- Ni3P (I-4): r2SCAN+Gutzwiller m*/m_band (Gutzwiller approximation) 1.12, Gutzwiller linear specific-heat coefficient γ per f.u. 4.4 mJ/(mol K²), r.m.s. on-site magnetic moment per Cartesian component at the largest-moment site (Gutzwiller method) 0.99 μ_B; vs lab value: Sommerfeld coefficient = 5.76 mJ/(mol K²) (single crystal)
- Ni2NbSn (No. 225): PBEsol+Gutzwiller m*/m_band (Gutzwiller approximation) 1.05, Gutzwiller linear specific-heat coefficient γ per f.u. 3.7 mJ/(mol K²), r.m.s. on-site magnetic moment per Cartesian component at the largest-moment site (Gutzwiller method) 1.65 μ_B; vs lab value: Sommerfeld coefficient = 4 mJ/(mol K²)